Compound & Symmetry & System & experiment & Method & Remark & Result \\
\hline
La4SnBiTe2 & P2/m & - & - & r2SCAN+rVV10 & - & partial DOS of La 5d states at E_F per eV and La atom 0.44; partial DOS of La 4f states at E_F per eV and La atom 0.072; partial DOS of Sn 5s states at E_F per eV and Sn atom 0.001; partial DOS of Sn 5p states at E_F per eV and Sn atom 0.12; partial DOS of Bi 6s states at E_F per eV and Bi atom 0.001; partial DOS of Bi 6p states at E_F per eV and Bi atom 0.069 \\
SrRuPb2O6 & P21/c & (001) surface, 16.6 Å film & - & DFT-PBEsol & - & E_vac − E_F 3.98 eV \\
Li2ZnW2O8 & P-1 & neutral vacant O site, O-rich regime & - & r2SCAN+U & - & formation enthalpy 5.37 eV \\
ordered In0.5Al0.5P & I-42d & - & - & revPBE+D3 & - & enthalpy of formation -0.34 eV per atom \\
MgZnS2 & P-4m2 & Li on Zn's site, in the growth that favours it most & - & r2SCAN with HSE06 band edges & further charges may be stable & defect formation enthalpy with the Fermi energy at midgap 0.07 eV \\
Sr3SiO & Pnma & (001) face, slab thickness = 3.5 Å & - & DFT-r2SCAN & - & surface energy per unit area 0.72 J/m2 \\
ordered Hg0.2Cd0.8O & I4/m & - & - & DFT-r2SCAN & - & calculated E_gap with SO coupling 0.00 eV \\
ScCrO4 & Fddd & - & - & r2SCAN+U & - & phonon contribution to the Helmholtz free energy (T = 50 K) 71 meV per atom; phonon contribution to the Helmholtz free energy (T = 100 K) 70 meV per atom; phonon contribution to the Helmholtz free energy (T = 200 K) 61 meV per atom; phonon contribution to the Helmholtz free energy (T = 298 K) 45 meV per atom; phonon contribution to the Helmholtz free energy (T = 600 K) -39 meV per atom; phonon contribution to the Helmholtz free energy (T = 1000 K) -206 meV per atom \\
Ag2HfF7 & C2/c & - & - & DFT-r2SCAN & - & valence band edge splitting ΔE_v between spin channels 0.16 eV; absolute difference between majority- and minority-spin CBM energies 3.45 eV \\
lead pyroantimonate & C2/m & - & Pb2Sb2O7 (Fd-3m): volume = 12.78 Å³/atom (diffraction) & Hartree-Fock & - & average volume per atom 18.6 Å³ per atom \\
NiTaO4 & P2/c & - & - & r2SCAN+U & - & minimum nickel–oxygen bond distance d_min 1.87 Å; minimum tantalum–oxygen bond distance d_min 1.90 Å \\
MgCdSi2As4 & I-4 & - & - & DFT-r2SCAN & - & electric field gradient V_zz at Mg 1.18 ×10²¹ V/m²; EFG asymmetry parameter η at the Mg site 0.00; magnitude of the Mg quadrupole coupling constant 5.67 MHz; highest ν_NQR(Mg) 1.70 MHz; electric field gradient V_zz at Cd 5.58 ×10²¹ V/m²; EFG asymmetry parameter η at the Cd site 0.00 \\
CdAlGaSe3Te & P1 & - & - & PBEsol+D3(BJ) & - & calculated minimum vertical band gap 1.535 eV \\
β-Al1.25Ga0.75O3/β-AlIn0.5Ga0.5O3 heterojunction, (010) orientation, at the in-plane lattice constant of β-AlIn0.25Ga0.75O3 & - & - & - & a dielectric-dependent hybrid+SOC & - & conduction band step from β-Al1.25Ga0.75O3 to β-AlIn0.5Ga0.5O3 -1.313 eV; calculated energy gap of β-Al1.25Ga0.75O3 6.467 eV; calculated energy gap of β-AlIn0.5Ga0.5O3 5.172 eV \\
NaLiBeS2 & P3m1 & - & - & r2SCAN+rVV10 & - & shear modulus G 30 GPa; E 76 GPa \\
CaLaSi & Pnma & - & - & DFT-r2SCAN & - & saturation magnetization 0.13 T; spin polarization at E_F 85 % \\
Pd4Pt3Ga & C2/m & - & - & DFT-r2SCAN & - & plasma frequency ω_p 4.76 eV; r.m.s. Fermi speed 3.38 ×10⁵ m/s; ρλ 8.21 ×10⁻¹⁶ Ω m²; minimum unscreened plasma frequency 3.82 eV; max. plasma freq. 5.64 eV; best-axis ρλ 5.92 ×10⁻¹⁶ Ω m² \\
Pm-3m AuZn(100) on I4/mmm Ba4As2O(001) & - & - & - & r2SCAN+rVV10 with HSE06 band edges & this method failed a lab check: a barrier's change between two metals on one substrate & Φ_Bn 0.668 eV; Φ_Bp 0.464 eV \\
strontium thioaluminate & Cccm & T/K = 600 & - & DFT-r2SCAN & - & median v_g of heat-carrying phonons along the direction of lowest κ 2.1 km/s; median heat-carrier lifetime in the least thermally conductive direction 4.5 ps \\
SrNiCo2F8 & P2/m & - & - & r2SCAN+U & - & shear modulus G 29.4 GPa; E 76.5 GPa; Poisson's ratio ν 0.30; mass per unit volume 4.40 g/cm^3; inverse volume compressibility 60.3 GPa; universal anisotropy index A^U 3.4 \\
MoNi4 & I4/m & - & - & optB88-vdW & - & electronic density of states near the Fermi level (within about 0.4 eV) 1.094 states/eV per atom \\
Pd7P3 & R-3 & - & - & DFT-r2SCAN & - & bandwidth of hyperbolic dispersion 0.00 eV; average imaginary part of the interband relative permittivity (800–2500 nm) 42 \\
Zr10CrSb5 & I422 & - & - & DFT-r2SCAN & - & fractional change in magnetic moment per fractional change in volume 1.42; inverse volume compressibility 114 GPa \\
BaLa5S6 & C2/m & - & - & r2SCAN+rVV10 & - & C44 64.6 GPa; C55 64.4 GPa; C66 44.5 GPa; C15 -28.3 GPa; C25 28.5 GPa; C35 0.5 GPa \\
Mg4In15Sn & P4/mmm & - & - & DFT-r2SCAN & - & mean Bader basin volume V_Bader of Mg 8.6 Å^3; mean Bader basin volume V_Bader of In 28.9 Å^3; mean Bader basin volume V_Bader of Sn 28.2 Å^3 \\
LiBiGe2O6 & C2/c & - & - & DFT-r2SCAN & - & average volume per atom 13.7 Å³ per atom \\
Cs2HgI2F2 & I4/mmm & - & - & r2SCAN+rVV10 & - & bulk modulus 20 GPa \\
LiTlCe2Br8 & P2/m & - & - & r2SCAN+U & - & average volume per atom 36.3 Å³ per atom \\
zinc molybdenum oxide & P2/c & Si atom occupying a Zn lattice site, 1/4 substitution & ZnMoO4 (P2/c): optical gap = 3.17 eV (at an unstated temperature, by optical absorption, on a powder of microcrystals) & DFT-HSE06 & - & calculated largest spacing between adjacent energy levels near the Fermi level 1.673 eV; calculated energy of the lowest unoccupied state relative to the highest occupied state 1.673 eV \\
CePd3As2 & C2/m & - & - & DFT-r2SCAN & - & occupation n_5d per Ce atom 2.1; occupied Ce 5d band centre relative to E_F -2.98 eV; occupation n_4f per Ce atom 1.2; occupied Ce 4f band centre relative to E_F -0.51 eV; occupation n_4d per Pd atom 9.2; occupied Pd 4d band centre relative to E_F -3.37 eV \\
ordered In0.25Al0.75N & Cm & Mg atom occupying an Al lattice site, 2a position, fractional coordinates 0.75, 0, 0.09, equilibrated with the crystal's decomposition phases & - & r2SCAN with HSE06 band edges & further charges may be stable & E_form at the VBM (q = -1) 1.95 eV \\
Pt3Cu4 & R3m & (0001) plane strained biaxially by +2% & - & PET-OMat-S (machine-learned potential) & - & average volume per atom 14.0 Å³ per atom \\